Simulation summary

r²SCAN run on MoW2Ta6 (C2/m) finished: bulk modulus = 231 GPa
r²SCAN run on BiTi (P213) finished: bulk modulus = 95 GPa
r²SCAN run on InAg2AsS4 (P1) finished: bulk modulus = 38 GPa
PET-OMat-S (machine-learned potential) run on Pd2CaPAs (I4mm) finished: bulk modulus = 96 GPa
r²SCAN run on pseudowollastonite-type SrGeO3 (C2/c) finished: bulk modulus = 71 GPa [measured: SrGeO3 (Pm-3m): bulk modulus 194 GPa (powder X-ray diffraction in a diamond anvil cell)]
r²SCAN run on C15 Pt2La (Fd-3m) finished: bulk modulus = 156 GPa
r²SCAN run on NiErC2 (Amm2) finished: bulk modulus = 176 GPa
HSE06 run on Hf6CO2 (P-31m) finished: bulk modulus = 179 GPa
r²SCAN run on rhombohedral AlBiO3 (R3c) finished: bulk modulus = 133 GPa
PBEsol run on TiMoRu3Ir3 (P4mm) finished: bulk modulus = 320 GPa
r²SCAN run on Au6Mg5Sc (Immm) finished: bulk modulus = 94 GPa
PBEsol run on InAlGa2P2Bi2 (Amm2) finished: bulk modulus = 55 GPa
r2SCAN+rVV10 run on La2CaBaTe4 (P2/m) finished: bulk modulus = 47 GPa
r²SCAN run on InCu2SeS2 (Cc) finished: bulk modulus = 74 GPa
r2SCAN+rVV10 run on NaCl-type BiDy finished: bulk modulus = 62 GPa
r²SCAN run on Ti2PbSrO6 (Amm2) finished: bulk modulus = 105 GPa
r²SCAN run on CuPd2Rh (P4/mmm) finished: bulk modulus = 194 GPa
r²SCAN run on Zr6CON2 (R3) finished: bulk modulus = 194 GPa
r²SCAN run on TaRuP (Pnma) finished: bulk modulus = 285 GPa
MACE-MPA-0 (machine-learned potential) run on Pd2Co (I4/mmm) finished: bulk modulus = 177 GPa
r²SCAN run on Ca5Si2N6 (C2/c) finished: bulk modulus = 105 GPa
r²SCAN run on Sc2S (P63/mmc) finished: bulk modulus = 78 GPa
PBEsol run on CuAu-I-type RhMn finished: bulk modulus = 218 GPa
r²SCAN run on HfPt8 (I4/mmm) finished: bulk modulus = 259 GPa